Computed values

formula; space group; system; method; remark; result; measured
Rb3Na3CdBr8; R-3m; -; HSE06; -; "calculated lowest direct bandgap 4.58 eV; calculated SOC-corrected band gap 4.49 eV"; -
Ba2Ta3WO12; R-3m; -; r2SCAN+U; -; atomic volume 15.6 Å³ per atom; -
Ru2RhPt; P4mm; -; r²SCAN; -; "CIELAB lightness L* 91; a* (CIELAB colour) 0.00; b* value 2; CIE 1976 a,b chroma 2"; -
bodieite (Bi2(SO4)(TeO3)2); -; vacancy on the O sublattice (V_{O}), 8f site at (0.08, 0.01, 0.3), most favorable growth conditions for the defect; r2SCAN with HSE06 band edges; "further charges may be stable; From another starting structure this defect rearranged the whole cell, so a lower form exists, its energies are upper limits, and its levels may be wrong"; formation energy with the Fermi level at midgap 1.05 eV; -
Co3Ni4; I4/mmm; -; r²SCAN; -; "bare intraband plasma frequency ħω_p 7.01 eV; smallest eigenvalue of the unscreened plasma frequency tensor 6.55 eV; lowest bulk plasmon energy 11.78 eV; negative of the ratio of the real to the imaginary part of the permittivity at 633 nm 0.48; fraction of incident sunlight absorbed by an opaque specimen 27 %; daylight transmittance of a 10 nm film 19 %"; -
K2PbSeS; P21/m; -; r2SCAN+rVV10 shifted to the HSE06 gap; -; "refractive index n at 12° from [100] (λ = 589 nm) 2.38; principal refractive index at 589 nm (axis inclined 25° to c) 2.90; real part of the refractive index for E ∥ b at 589 nm 2.94"; -
NiSO4·H2O; C2/c; -; GGA-PBEsol; -; atomic volume 9.4 Å³ per atom; volume 9.50 Å³/atom (diffraction)
Ta2AlCo5; C222; -; r²SCAN; without LO-TO splitting; highest phonon wavenumber at q = 0 (without LO–TO splitting) 380 1/cm; -
CaMg3Nb5; P3m1; -; r²SCAN; -; "largest atomic magnetic moment 0.73 μB; magnetic polarization J 0.11 T; Fermi-level spin polarization magnitude 12 %; energy gain of the FM state over the most stable alternative spin configuration 10 meV per magnetic atom"; -
BaSrLaRuO6; R3; -; GGA-PBEsol; not the ground state; lowest ω_opt(Γ) (< 0 if imaginary) 85.84 1/cm; -
tellurium-I; -; substitutional F dopant (F_{Te}); HSE06; -; "relaxation energy E_rel (electron capture, initial charge 0) 0.26 eV; mean phonon energy ħω for electron capture at q = 0 11 meV; lower bound on the Huang–Rhys factor S for electron capture in charge state 0 23.0"; -
Ta3Se2; Aem2; -; r2SCAN+rVV10; -; "K/G 1.58; longitudinal sound velocity vL 3.96 km s⁻¹; shear sound velocity 2.32 km s⁻¹; average sound speed v_avg 2.57 km s⁻¹; Debye temp. 283 K; minimum lattice thermal conductivity κ_min 0.65 W m⁻¹ K⁻¹"; -
CdAlBiTe; R3m; -; GW (G0W0@r2SCAN); -; "calculated lowest direct bandgap 0.79 eV; quasiparticle renormalization factor Z at the VBM 0.74; CBM quasiparticle weight Z 0.75"; -
ScTaS4; P2/m; -; HSE06 with spin–orbit coupling; -; "intrinsic thermopower along the most conductive direction at 600 K -541 uV/K; intrinsic thermopower along the most conductive direction at 900 K -381 uV/K; Seebeck coefficient α without doping (second most conductive axis, T = 600 K) 677 uV/K; Seebeck coefficient α without doping (second most conductive axis, T = 900 K) 522 uV/K; thermoelectric power of the undoped crystal along its least conducting principal axis at 600 K 586 uV/K; thermoelectric power of the undoped crystal along its least conducting principal axis at 900 K 529 uV/K"; -
SrInAs; P4/nmm; -; r2SCAN+rVV10; -; "density ρ 5.09 g/cm3; ΔE vs. competing phases 70 meV/atom; cohesion energy 3.44 eV atom⁻¹; N(EF) 0.25 per eV per atom"; -
HfWO5; P-1; -; r2SCAN+rVV10; -; calculated VBM–CBM gap 3.86 eV; -
ZnSnAs1.792P0.208; I-42d; disordered solid solution; r2SCAN+rVV10; -; "mean nearest-neighbour Zn–As distance 2.45 Å; mean nearest-neighbour Zn–P distance 2.37 Å; mean nearest-neighbour Sn–As distance 2.61 Å; mean nearest-neighbour Sn–P distance 2.54 Å"; -
NaCl-type sodium hydride; -; -; r²SCAN; -; calculated VBM–CBM gap 4.40 eV; -
LiPb2SbS4; Imma; -; r²SCAN; -; N(EF) 0.003 per eV per atom; -
LaAgPb2Al; I-4m2; on the lattice of LaAgGa2Al; WC; -; density of states N(E) averaged over approximately EF ± 0.2 eV 0.431 states/eV per atom; -
Cu2GaAlS2Se2; C2; -; r²SCAN; -; direction-averaged hole mass mh (harmonic mean) 0.521 m0; -
CaLa2Pd4Ge3; P-4m2; -; r²SCAN; -; "elastic constant C11 128 GPa; elastic constant C12 65.6 GPa; elastic constant C13 79.5 GPa; elastic constant C33 113 GPa; elastic constant C44 17.6 GPa; elastic constant C66 31.2 GPa"; -
Cs2U2O5F2; C2/m; -; r2SCAN+U; -; atomic volume 20.5 Å³ per atom; -
MnPd4Zn; C2/m; -; r²SCAN; -; atomic volume 14.6 Å³ per atom; -
La2Rh2Zn; Immm; -; r²SCAN; -; "bare intraband plasma frequency ħω_p 4.13 eV; smallest eigenvalue of the unscreened plasma frequency tensor 3.67 eV; lowest bulk plasmon energy 10.73 eV; fraction of incident sunlight absorbed by an opaque specimen 46 %; daylight transmittance of a 10 nm film 27 %; width of the photon-energy range with hyperbolic dispersion 0.00 eV"; -
o-phosphorus pentoxide; -; mobile electrons; r2SCAN with spin–orbit coupling; -; "Seebeck coefficient S at T = 600 K and doping concentration 1e+18 cm⁻³ -506 uV/K; Seebeck coefficient S at T = 600 K and doping concentration 1e+19 cm⁻³ -310 uV/K; Seebeck coefficient S at T = 600 K and doping concentration 1e+20 cm⁻³ -134 uV/K"; -
VFe3Ni4; I4/mmm; -; r²SCAN; -; N(EF) 0.51 per eV per atom; -
CrTiBr6; C2/c; -; r2SCAN+U+rVV10; -; "ΔE_hull 6 meV/atom; density ρ 4.32 g/cm3"; -
polar orthorhombic hafnium oxide; Pca21; Sc replacing Hf next to Sc replacing Hf (Sc_{Hf}–Sc_{Hf}); r²SCAN; -; "metastable acceptor ionization energy (0/-) 0.54 eV; metastable transition level ε(-/2-) measured from the VBM 0.38 eV"; -
Li3Zr4Ni4In3Pb; R3m; temperature: 300, bands: hse06, carriers: electrons, doping: 19; strained cells' levels (r2SCAN, without spin-orbit coupling); -; electron DP constant 0.1 eV; -
Sc4MgC2S; P-6m2; -; r²SCAN; -; "mean Bader charge on scandium atoms 1.64 e; mean Bader charge on magnesium atoms -0.68 e; mean Bader charge on carbon atoms -2.25 e; mean Bader charge on sulfur atoms -1.40 e"; -
PbHfF6; Cmme; -; r²SCAN; -; atomic volume 14.0 Å³ per atom; -